Computed values

| Formula | Symmetry | System | Method | Remark | Result | observed |
|---|---|---|---|---|---|---|
| zinc blende GeSi | F-43m, #216 | - | HSE06+D3 | - | calculated band-gap energy 1.05 eV | Si0.5Ge0.5 (alloy, amorphous): optical gap 1.43 eV (film, hydrogenated a-Si,Ge:H, about 50 at.% Ge, magnetron sputtered, Tauc plot) |
| orthorhombic perovskite GdGaO3 (100)/cubic CeO2 (110) stack | - | - | r2SCAN+rVV10 | - | work of interfacial separation 1.59 J/m^2; shortest nearest-neighbor distance across the interface 2.20 angstrom; interface dipole potential step ΔV 0.72 eV | - |
| KHg2SeBr8 | P-1, #2 | - | r2SCAN+rVV10 shifted to the HSE06 gap | - | calculated absorption edge offset above Eg 0.15 eV; E_onset (direct absorption, α = 10/μm) 1.42 eV; direct absorption coefficient at 589 nm 4.0 per μm; ideal solar cell efficiency for a 0.5 μm thick absorber with direct absorption only 21.4 % | - |
| Li2ZnS2 | P-4m2, #115 | without spin polarization | r2SCAN | - | ΔEf -1.20 eV atom⁻¹ | - |
| wittichenite BiCu3S3 | - | - | revPBE+D3 | it relaxed far from the starting structure | V/N 16.9 Å³ per atom | volume 19.26 Å³/atom (diffraction) |
| K2VF6 | C2/m, #12 | - | r2SCAN+U | - | distance between the nearest vanadium and fluorine atoms 1.84 angstrom; distance between the nearest potassium and fluorine atoms 2.80 angstrom | - |
| Ag3AlB8 | P6/mmm | - | r2SCAN | - | volumetric mass density 6.019 g/cc; average nearest-neighbor distance ⟨dNN⟩ 2.025 angstrom; unit-cell parameter a 3.020 angstrom; length of lattice vector c 15.27 angstrom; average distance from the Ag site to its 12 nearest neighbors 2.681 angstrom | - |
| Sc5Sn2As | I4/mcm, #140 | - | r2SCAN | - | ρλ along the worst axis 33.1 ×10⁻¹⁶ Ω m²; spin polarisation of the current 17 % | - |
| Cs3AlGe2O7 | C2/c | electrons | r2SCAN+SOC | - | 300 K Seebeck coefficient when doped to 1e+18 carriers per cubic centimeter -383 μV/K; 300 K Seebeck coefficient when doped to 1e+19 carriers per cubic centimeter -195 μV/K; 300 K Seebeck coefficient when doped to 1e+20 carriers per cubic centimeter -59 μV/K | - |
| sarabauite CaSb10O10S6 | - | - | r2SCAN | - | average Bader volume per Ca atom 11.7 Å^3; average Bader volume per Sb atom 23.2 Å^3; average Bader volume per O atom 14.4 Å^3; average Bader volume per S atom 28.6 Å^3 | - |
| La2NiPtO6 | C2/m, #12 | - | r2SCAN+U | - | average electron effective mass 1.80 m_e | - |
| Ti2IrPt | P4/mmm, #123 | - | r2SCAN | - | V/N 15.1 Å³ per atom | - |
| BaLaCdNbO6 | P1, #1 | - | r2SCAN | - | hole effective mass mh* at 12° from the (100) normal 0.71 m_e; hole eff. mass (12° from [01−1]) 0.94 m_e; hole eff. mass (4° from [011]) 20 m_e | - |
| LaRhTeO6 | P312, #149 | - | HSE06 | - | calculated band-gap energy 4.03 eV | - |
| La2MnZrS6 | P21/c, #14 | - | r2SCAN | - | G 33.8 GPa; tensile modulus 88.2 GPa; Poisson's ratio ν 0.30; volumetric mass density 4.51 g/cc; bulk modulus B 74.0 GPa; Ranganathan–Ostoja-Starzewski anisotropy index 0.25 | - |
| Mn2UPuO8 | Cmmm | - | r2SCAN+U | - | ΔEf -2.74 eV atom⁻¹ | - |
| Cu2CdGeSe3S | Cm, #8 | - | r2SCAN+rVV10 | - | net magnetization 0.00 μB per atom | - |
| RuBiSe | P21/c, #14 | - | r2SCAN | - | ΔEf -0.30 eV atom⁻¹ | - |
| C11H17ClO2 | P-1, #2 | - | r2SCAN+rVV10 | - | electron effective mass along a direction 16° from [110] 2.6 m_e; electron effective mass along a direction 10° from [1−10] 3.5 m_e; electron effective mass in a direction tilted 12 degrees from the c axis 12 m_e | - |
| HgAu2Te2 | C2/m, #12 | - | r2SCAN+rVV10 | - | ΔEf -0.03 eV atom⁻¹ | - |
| Rb3TlCl4 | I4/mmm, #139 | - | PET-OMat-S+D3(BJ) (machine-learned potential) | - | V/N 35.0 Å³ per atom | - |
| NiCoPdS4 | Imma, #74 | - | r2SCAN | - | Co NQCC (absolute value) 17.8 MHz; highest NQR transition frequency for Co 3.77 MHz | - |
| Na5Al3F14(100) surface | P4/mnc, #128 | terminated by a half-occupied layer of F, with 2 Na beneath | r2SCAN | - | occupied surface-state energy relative to the VBM 0.47 eV; half the trace of the surface stress tensor (tensile positive) -0.2 N/m | - |
| GeO2 | C2, #5 | - | r2SCAN shifted to the HSE06 gap | - | n(0) 1.59; optical dielectric constant 2.53; refractive index at a wavelength of 589 nm 1.61; long-wavelength refractive-index anisotropy 0.025; refractive-index anisotropy at 589 nm 0.025; Abbe number 51 | GeO2 (P42/mnm): electronic permittivity 4.1 (in the basal plane); GeO2 (amorphous): refractive index 1.607 (at 589 nm); GeO2 (hexagonal, P3121): size of the birefringence 0.04 |